DFT results

DFT (PBEsol) run on tetragonal Mo1 W5 [P4/mmm, No. 123] finished: frequency of the lowest Γ-point optical mode (negative values denote imaginary frequencies) = 94.30 cm⁻¹
r2SCAN meta-GGA run on hexagonal Ba1 C1 Cu1 F2 O3 [P63/m, No. 176] finished: μ_0M_s = 0.12 T
N12 run on orthorhombic Fe1 Hf2 Ir3 [Cmmm, No. 65] finished: density of states N(E) averaged over approximately EF ± 0.2 eV = 0.745 states/eV per atom, DOS spin polarization near EF = -34.29 %, highest spin moment of any atom = 1.854 Bohr magnetons
r2SCAN+rVV10 run on Pd4Se (100) [P-421c]/indium antimonide (110) [F-43m] (remark: this method failed a lab check: work of separation) finished: work of separation (WoS) = 2.46 J m⁻²
r2SCAN meta-GGA run on tetragonal Al2 Rh2 Y1 [P4/nmm, No. 129] finished: ε2 at 3 eV excluding the intraband (Drude) term = 9.8, ε2 at 5 eV excluding the intraband (Drude) term = 5.5
r2SCAN meta-GGA run on monoclinic C1 N2 S2 Y6 [C2/m, No. 12] finished: bulk modulus B = 105 GPa
r2SCAN meta-GGA run on TiMo2Ga [Ama2] finished: volume = 15.3 Å³/atom
MEAM (force field) run on TiV5 [Cmmm] finished: volume = 14.4 Å³/atom
r2SCAN+rVV10 run on triclinic C14H18F2N6O6 [P-1, No. 2] finished: N 2p electron count per atom (filled states) = 3.9, band center ε_2p − E_VBM of occupied N states = -5.08 eV, F 2p electron count per atom (filled states) = 5.3, band center ε_2p − E_VBM of occupied F states = -6.19 eV
r2SCAN with spin–orbit coupling run on orthorhombic Al1 Fe1 Ta1 [Amm2, No. 38] finished: total spin magnetisation (μ₀M_spin) = 0.26 T
r2SCAN meta-GGA run on orthorhombic Ag1 Ca1 O2 [Cmme, No. 67] finished: imaginary relative permittivity (2nk) at 633 nm = 6.7
r2SCAN shifted to the HSE06 gap run on monoclinic Hg2 Mg2 O6 Ru1 [C2/m, No. 12] finished: zero-frequency electronic refractive index = 2.24, electronic contribution to the dielectric constant = 5.01, n(589 nm) = 2.39, birefringence Δn at long wavelengths = 0.398, refractive-index anisotropy at 589 nm = 0.527, direct absorption onset at α = 1 μm⁻¹ = 2.67 eV
optB88-vdW run on trigonal H6 In1 Ru1 Tl1 [P312, No. 149] finished: volume = 12.8 Å³/atom
r2SCAN meta-GGA run on Na6BaHg2 [P4/mmm] finished: average atomic basin volume of sodium from Bader analysis = 26.5 Å³, average atomic basin volume of barium from Bader analysis = 34.6 Å³, average atomic basin volume of mercury from Bader analysis = 56.8 Å³
r2SCAN meta-GGA run on tetragonal Ga4 Mg1 V2 [I4/mmm, No. 139] finished: unsigned quadrupole coupling constant (QCC) of V = 5.77 MHz, highest nuclear quadrupole resonance frequency of vanadium = 1.24 MHz, EFG tensor eigenvalue Vzz for Ga = -9.07 ×10²¹ V/m², electric field gradient asymmetry η at the gallium nucleus = 0.48, unsigned quadrupole coupling constant (QCC) of Ga = 37.5 MHz, highest nuclear quadrupole resonance frequency of gallium = 19.4 MHz
r2SCAN+rVV10 with HSE06 band edges run on tetragonal tungsten(VI) oxytetrafluoride [I4, No. 79], interstitial H (H_i) (remark: further charges may be stable) finished: 300 K emission peak width (FWHM) for capture of a VBM hole by the 0 charge state = 0.71 eV
DFT-LDA run on hexagonal Pd1 Si1 Zr1 [P-62m, No. 189] (remark: doubtful: it includes the strain energy of another functional's geometry) finished: formation energy = -1.03 eV atom⁻¹
r2SCAN+U run on CrSnIrO6 [P42nm], at 600 K finished: a-axis lattice thermal conductivity = 13 W/mK, κ_lat (b axis) = 13 W/mK, κL,c = 16 W/mK
r2SCAN meta-GGA run on tetragonal Bi4 Ni4 Ti3 [I-42m, No. 121] (remark: signs depend on the cell's orientation) finished: piezoelectric stress coefficient e14 = -0.56 C/m², piezoelectric stress coefficient e36 = -0.57 C/m²
r2SCAN meta-GGA run on cubic Sn3 Y4 [I-43d, No. 220] finished: calculated E_gap = 0.00 eV
HSEsol run on rock-salt lithium fluoride finished: zone-center transverse-optic mode frequency ωTO = 315 cm⁻¹ [observed: zone-centre TO phonon = 305 cm⁻¹ (rock-salt, far-IR reflectance)]
r2SCAN meta-GGA run on PtAg2Zn6 [C2/c] finished: volume = 14.9 Å³/atom
r2SCAN with HSE06 band edges run on Pb2(SO4)F2 [C2/c], Cl on O's site, site 8f at 0.09 0.36 0.29, in the growth that favours it most (remark: further charges may be stable) finished: E_f(q = +1, EF = E_VBM) = -0.11 eV, E_f(q = -1, EF = E_VBM) = 4.36 eV
r2SCAN meta-GGA run on cubic Ir7 Ni1 [Fm-3m, No. 225] finished: unsigned on-site spin magnetic moment (Ni, w/ SOC) = 1.05 Bohr magnetons, total spin mag. moment incl. SO coupling = 2.20 μB per formula unit
r2SCAN+rVV10 run on titanium(III) oxide (01-12) [R-3c]/zinc selenide (110) [F-43m] (remark: this method failed a lab check: work of separation) finished: work of separation (WoS) = 0.474 J m⁻²
HSE06 hybrid DFT run on monoclinic europous iodide [P21/c, No. 14] finished: electronic contribution to the dielectric constant = 4.10, refractive index = 2.02, optical anisotropy Δn = 0.044, normal-incidence reflectance below the band gap = 0.115, electronic part of the polarisability (αel) = 14.5 Å³ per formula unit
SevenNet-0 (machine-learned potential) run on monoclinic Ga4 Nb1 Se8 [C2/m, No. 12] finished: frequency of the lowest Γ-point optical mode (negative values denote imaginary frequencies) = 39.75 cm⁻¹
r2SCAN meta-GGA run on trigonal Au5 In2 Sb2 [P-3m1, No. 164] finished: calculated Eg^SOC = 0.00 eV
r2SCAN meta-GGA run on orthorhombic PtSi [Pnma] finished: formation energy = -0.69 eV atom⁻¹ [observed: formation enthalpy = -120 kJ/mol (298.15 K)]
r2SCAN+rVV10 run on TlBiI4 [C2/c] finished: calculated E_gap = 2.16 eV
r2SCAN meta-GGA run on D03 Ta3W, dilute Se impurity (remark: it replaces Ta) finished: solution energy E_sol at solute saturation = 1.82 eV, change in volume on solute incorporation = -1.4 Å³ per solute atom, maximum binding energy between the solute and a neighbouring vacancy = 0.66 eV
r2SCAN meta-GGA run on hexagonal Ba3 Nb2 O9 Sr1 [P63/m, No. 176] finished: Ba 5p electron count per atom (filled states) = 5.9, band center ε_5p − E_VBM of occupied Ba states = -10.70 eV, Nb 4d electron count per atom (filled states) = 2.6, band center ε_4d − E_VBM of occupied Nb states = -3.11 eV, O 2p electron count per atom (filled states) = 5.1, band center ε_2p − E_VBM of occupied O states = -1.68 eV